Calculated properties

Calculations on ordered Ga0.5Al1.5O3 [R3] with r2SCAN+U yield an optical permittivity ε_opt of 3.28, a lowest Γ-point optical vibrational wavenumber of 221 cm^-1 and a maximum zone-center phonon frequency with LO-TO splitting of 857 cm^-1.
Calculations on FO2ScSn [P4mm] with HSE06 yield an optical permittivity ε_opt of 4.20, a refractive index (RI) of 2.05, an optical anisotropy Δn of 0.138, a reflectance R (hν < Eg) of 0.119 and an electronic polarizability αe of 9.06 Å³ per formula unit.
With HSE06, we obtain for LaAuOTe [Cmme] an optical permittivity ε_opt of 7.86, a refractive index (RI) of 2.80, an optical anisotropy Δn of 0.219, a reflectance R (hν < Eg) of 0.225 and an electronic polarizability αe of 15.4 Å³ per formula unit.
With r2SCAN, we obtain for RbC4O2N2H3S [C2/m] an optical permittivity ε_opt of 2.98, a lattice contribution to the permittivity ε_latt of 2.54, a refractive index (RI) of 1.73, an optical anisotropy Δn of 0.365, a reflectance R (hν < Eg) of 0.071 and an electronic polarizability αe of 16.0 Å³ per formula unit.
Calculations on Al2Se3TeZn [P1] with r2SCAN and r2SCAN+rVV10 yield an optical permittivity ε_opt of 6.14, a lattice contribution to the permittivity ε_latt of 2.60, a refractive index (RI) of 2.48, an optical anisotropy Δn of 0.023, a reflectance R (hν < Eg) of 0.181 and an electronic polarizability αe of 26.9 Å³ per formula unit.
Calculations on Cd2HgS2Se [Cmc2_1] with HSE06 yield an optical permittivity ε_opt of 6.16, a refractive index (RI) of 2.48, an optical anisotropy Δn of 0.030, a reflectance R (hν < Eg) of 0.181 and an electronic polarizability αe of 23.8 Å³ per formula unit.
Calculations on Mg2NbO6Sc [R3] with HSE06 yield an optical permittivity ε_opt of 3.95, a refractive index (RI) of 1.99, an optical anisotropy Δn of 0.040, a reflectance R (hν < Eg) of 0.109 and an electronic polarizability αe of 13.0 Å³ per formula unit.
Calculations on La3O6Zn [Cmc2_1] with HSE06 yield an optical permittivity ε_opt of 6.35, a refractive index (RI) of 2.52, an optical anisotropy Δn of 0.738, a reflectance R (hν < Eg) of 0.187 and an electronic polarizability αe of 24.4 Å³ per formula unit.
Calculations on FO4PV [P-1] with HSE06 yield an optical permittivity ε_opt of 3.69, a refractive index (RI) of 1.92, an optical anisotropy Δn of 0.241, a reflectance R (hν < Eg) of 0.100 and an electronic polarizability αe of 9.40 Å³ per formula unit.
Calculations on HgO4Re [P2_1/c] with r2SCAN and r2SCAN+rVV10 yield an optical permittivity ε_opt of 4.03, a lattice contribution to the permittivity ε_latt of 4.64, a refractive index (RI) of 2.01, an optical anisotropy Δn of 0.154, a reflectance R (hν < Eg) of 0.112 and an electronic polarizability αe of 11.8 Å³ per formula unit.
With HSE06, we obtain for CePdBi [F-43m] an optical permittivity ε_opt of 17.0, a refractive index (RI) of 4.12, an optical anisotropy Δn of 0.000, a reflectance R (hν < Eg) of 0.371 and an electronic polarizability αe of 16.0 Å³ per formula unit.
With r2SCAN+U and HSE06, we obtain for thiospinel Cr4CuFeS8 an optical permittivity ε_opt of 10.3, a lattice contribution to the permittivity ε_latt of 2.80, a refractive index (RI) of 3.22, an optical anisotropy Δn of 0.000, a reflectance R (hν < Eg) of 0.276 and an electronic polarizability αe of 44.6 Å³ per formula unit. In the lab, Fe0.5Cu0.5Cr2S4 (alloy, Fd-3m) shows an electronic permittivity of 15.5 (infrared reflectivity fit with Drude).
Calculations on BeSe4Zn3 [P-43m] with r2SCAN yield an optical permittivity ε_opt of 6.17, a lattice contribution to the permittivity ε_latt of 2.88, a refractive index (RI) of 2.48, an optical anisotropy Δn of 0.000, a reflectance R (hν < Eg) of 0.181 and an electronic polarizability αe of 25.7 Å³ per formula unit.
With PBEsol, on the structure from r2SCAN, we obtain for LaO3 [Cmcm] an optical permittivity ε_opt of 8.54.
Calculations on CdCrF6 [R-3] with HSE06 yield an optical permittivity ε_opt of 2.54, a refractive index (RI) of 1.60, an optical anisotropy Δn of 0.023, a reflectance R (hν < Eg) of 0.053 and an electronic polarizability αe of 8.64 Å³ per formula unit.
With r2SCAN+U and HSE06, we obtain for Y3WO7 [C2221] an optical permittivity ε_opt of 4.20, a lattice contribution to the permittivity ε_latt of 45.7, a refractive index (RI) of 2.05, an optical anisotropy Δn of 0.039, a reflectance R (hν < Eg) of 0.118 and an electronic polarizability αe of 17.7 Å³ per formula unit.
Calculations on CdCsDyTe3 [Cmcm] with r2SCAN and r2SCAN+rVV10 yield an optical permittivity ε_opt of 6.10, a lattice contribution to the permittivity ε_latt of 5.69, a refractive index (RI) of 2.47, an optical anisotropy Δn of 0.414, a reflectance R (hν < Eg) of 0.179 and an electronic polarizability αe of 33.2 Å³ per formula unit.
With HSE06, we obtain for O4PdSr2 [Pbam] an optical permittivity ε_opt of 5.22, a refractive index (RI) of 2.29, an optical anisotropy Δn of 0.624, a reflectance R (hν < Eg) of 0.153 and an electronic polarizability αe of 13.9 Å³ per formula unit.
With HSE06, we obtain for AlFeGd3S7 [P6_3] an optical permittivity ε_opt of 6.42, a refractive index (RI) of 2.53, an optical anisotropy Δn of 0.018, a reflectance R (hν < Eg) of 0.189 and an electronic polarizability αe of 38.6 Å³ per formula unit.
With HSE06, we obtain for half-Heusler HfIrSb [F-43m] an optical permittivity ε_opt of 13.3, a refractive index (RI) of 3.65, an optical anisotropy Δn of 0.000, a reflectance R (hν < Eg) of 0.325 and an electronic polarizability αe of 12.0 Å³ per formula unit.
With r2SCAN, we obtain for Co2GaSbTa2 [I-42d] an optical permittivity ε_opt of 19.2, a lattice contribution to the permittivity ε_latt of 9.86, a refractive index (RI) of 4.38, an optical anisotropy Δn of 0.004, a reflectance R (hν < Eg) of 0.395 and an electronic polarizability αe of 20.0 Å³ per formula unit.
Calculations on Bi4GeS7 [P-3m1] with r2SCAN and r2SCAN+rVV10 (remark: has imaginary modes) yield an optical permittivity ε_opt of 13.1, a refractive index (RI) of 3.62, an optical anisotropy Δn of 0.913, a reflectance R (hν < Eg) of 0.322, an electronic polarizability αe of 57.5 Å³ per formula unit and a highest LO frequency of the IR-active modes of 271 cm^-1.
With r2SCAN, we obtain for Ca2ZnSi2O7 [P-421m] an optical permittivity ε_opt of 2.88, a lattice contribution to the permittivity ε_latt of 7.93, a refractive index (RI) of 1.70, an optical anisotropy Δn of 0.010, a reflectance R (hν < Eg) of 0.067 and an electronic polarizability αe of 14.0 Å³ per formula unit. Experiment gives Ca2ZnSi2O7 (P-421m) a refractive index of 1.669 (at 589 nm, in the basal plane).
With r2SCAN, we obtain for stannite CuInSe4Zn2 an optical permittivity ε_opt of 8.13, a lattice contribution to the permittivity ε_latt of 2.97, a refractive index (RI) of 2.85, an optical anisotropy Δn of 0.047, a reflectance R (hν < Eg) of 0.231 and an electronic polarizability αe of 31.8 Å³ per formula unit.